First-principles data

ordered Ba₀.₂₅Ca₀.₇₅CO₃ (R32)
functional: DFT-r2SCAN
nearest-neighbour C–O distance: 1.28 Å
nearest-neighbour Ca–O distance: 2.29 Å
nearest-neighbour Ba–O distance: 2.68 Å

orthorhombic SrPbO₃
functional: HSEsol
ΔE_f: -1.80 eV per atom
experiment: formation enthalpy -949.4 kJ/mol, or -1.968 eV/atom (powder, 298.15 K, isoperibol solution calorimetry in 6M HCl)

ordered NbW₀.₅Mo₀.₅Se₄ (P6̄m2), neutral F in an interstitial position (Fᵢ), 36-atom supercell, referenced to the pure elements
functional: r2SCAN+D3(BJ)
E_f: -1.07 eV

CuCd(SeO₃)₂ (P2₁/c)
functional: RPBE
remark: it relaxed far from the starting structure
ΔE_f: -0.73 eV per atom

C16H21AlClN (P-1)
functional: r2SCAN+rVV10 shifted to the HSE06 gap
n(0): 1.71
optical dielectric constant: 2.92
refractive index at 589 nm: 1.74
optical birefringence (λ → ∞): 0.158
birefringence at a wavelength of 589 nm: 0.176
Abbe value: 29

CaSc₃Rh₄ (R3̄m)
functional: DFT-r2SCAN
remark: metallic, and in good metals electrons carry most of the heat
ratio of bulk modulus to shear modulus: 2.37
P-wave velocity V_P: 5.26 km s⁻¹
transverse sound velocity: 2.73 km s⁻¹
Debye-averaged speed of sound: 3.06 km s⁻¹
Debye temperature θ_D: 353 K
minimum lattice thermal conductivity κ_min: 0.90 W m⁻¹ K⁻¹

Na₃In₃SeS₅ (P31m)
functional: DFT-PBEsol
incompressibility: 48 GPa

Tl₃BrCl₂ (Immm)
functional: r2SCAN + spin-orbit coupling
spin-orbit-induced spin splitting in the valence band: 0.00 meV
linear spin-splitting coefficient for holes: 0.00 eV Å
energy separation of the spin-split conduction bands: 0.00 meV
conduction-band spin-splitting coefficient α: 0.00 eV Å

Lu6WO12 (R-3), interstitial Lu, in the growth that favours it most
functional: r2SCAN with HSE06 band edges
E_form at the VBM (q = +3): -4.70 eV
E_form at the VBM (q = +2): -1.83 eV

BaAu₂SiTe₄ (I4̄2m)
functional: r2SCAN+rVV10
per-atom electron population of the occupied Ba(5p) states: 6.0
occupied Ba 5p band center relative to the Fermi level: -14.27 eV
per-atom electron population of the occupied Au(5d) states: 9.8
occupied Au 5d band center relative to the Fermi level: -4.24 eV
per-atom electron population of the occupied Si(3p) states: 2.5
per-atom electron population of the occupied Te(5s) states: 1.8

Ni₇Zn₆Ge₂ (Fd3̄m)
functional: DFT-r2SCAN
per-atom electron population of the occupied Ni(3d) states: 9.0
occupied Ni 3d band center relative to the Fermi level: -2.00 eV
per-atom electron population of the occupied Zn(3d) states: 10
occupied Zn 3d band center relative to the Fermi level: -7.57 eV
per-atom electron population of the occupied Ge(4s) states: 1.6
occupied Ge 4s band center relative to the Fermi level: -9.51 eV

KSc21Te32 (P2/m)
functional: r2SCAN+rVV10
atomic volume: 30.1 Å3/atom

Cs9(CN)2I7 (P-3)
functional: DFT-r2SCAN
calculated minimum direct band gap: 4.63 eV

NbPdGa2 (P4/mmm)
functional: DFT-r2SCAN
atomic volume: 15.4 Å3/atom

β-ZrSi (Cmcm)
functional: DFT-r2SCAN
elastic modulus c44: 81.8 GPa
elastic modulus c55: 154 GPa
elastic modulus c66: 88.0 GPa

Cu₂SnS₃ (Imm2)
functional: DFT-r2SCAN
calculated density: 4.737 g/cc
average distance from each atom to its closest neighbor: 2.318 Å
lattice parameter a: 3.877 Å
unit-cell edge length b: 11.49 Å
c-axis length: 5.382 Å
average Sn-site bond length (4 nearest neighbors): 2.463 Å
experiment: Cu2SnS3 (cubic, F-43m): density 4.69 g/cm³ (X-ray density)

LiPtInO4 (Imma)
functional: DFT-r2SCAN
b-axis hole effective mass: 1.5 mₑ
effective mass of holes in the c direction: 1.5 mₑ
hole effective mass along [100]: 5.9 mₑ

Ta₅Co (Cmmm)
functional: DFT-r2SCAN
principal component of the electric field gradient at the cobalt site: 3.38 ×10²¹ V/m²
EFG asymmetry (Co): 0.14
Co NQCC (absolute value): 34.4 MHz
highest Co NQR frequency: 7.35 MHz

aluminum silicon oxynitride glass (Si/(Al+Si) = 0.45, N/(N+O) = 0.3)
functional: r2SCAN+rVV10
remark: a learned potential made the glass
mass density (ρ): 2.929 g/cc
Young's modulus E: 161 GPa
average cation coordination number: 4.22
bond length (mean): 1.766 Å
formation energy: -2.47 eV per atom

Ca₂AgAl₇ (P4̄m2), lattice parameters set to La₂AgAl₇ values
functional: DFT-PBEsol
D(E) averaged from about 0.2 eV below to about 0.2 eV above E_F: 0.257 states/eV per atom

LaSnTe₃ (P3̄1m)
functional: rev-vdW-DF2
calculated lowest direct band-gap energy E_dir: 0.456 eV

Co₁₁Si₅ (Pm3̄m)
functional: DFT-r2SCAN
atomic volume: 10.6 Å3/atom

LaCu3Ga2 (P63/mmc)
functional: DFT-r2SCAN
unscreened Drude plasma frequency ħω_p: 4.98 eV
smallest principal value of unscreened ħω_p: 4.52 eV
lowest plasmon frequency: 13.17 eV
plasmonic quality factor −ε_1/ε_2 at 633 nm: 0.22
total solar absorptance of an opaque surface: 38 %
visible transmittance T_vis at a film thickness of 10 nm: 29 %

CdTe, at p = 4 GPa
functional: Stillinger-Weber (force field)
atomic volume: 30.5 Å3/atom
experiment: CdTe (F-43m) at ambient pressure: volume 34.01 Å³/atom (diffraction)

Mn2Pt9Zn (P4/mmm)
functional: DFT-r2SCAN
Mn local moment: 4.05 μB

GaH₄Br (P1)
functional: r2SCAN+rVV10
E_above_hull: 89 meV per atom
atomisation energy per atom: 2.43 eV per atom
calculated density: 2.45 g/cc

CaLa₃Al₈ (R3m)
functional: DFT-r2SCAN
unscreened Drude plasma frequency ħω_p: 3.15 eV
smallest principal value of unscreened ħω_p: 3.02 eV
lowest plasmon frequency: 13.14 eV
plasmonic quality factor −ε_1/ε_2 at 633 nm: 0.18
total solar absorptance of an opaque surface: 36 %
visible transmittance T_vis at a film thickness of 10 nm: 18 %

Cd₂AlBiO₆ (R3)
functional: DFT-r2SCAN
CBM effective mass: 0.22 mₑ

CsEu₂F₈ (Cmmm)
functional: DFT-r2SCAN
net magnetization: 1.00 μ_B/atom

FrHg (Cmcm)
functional: DFT-HSE06
calculated bandgap energy: 0.00 eV

AgGaAl2As2Te2 (P-4m2), carriers: electrons
functional: PBEsol, with HSE06's band energies
acoustic-phonon resistivity share ρ_ac/ρ for electrons (nearest 5%): 5 %
n-type density-of-states effective mass from HSE06 bands: 0.13 mₑ

CsAlThS₄ (P2₁/m)
functional: r2SCAN+rVV10
E(VB) − E(VB−1): 0.34 eV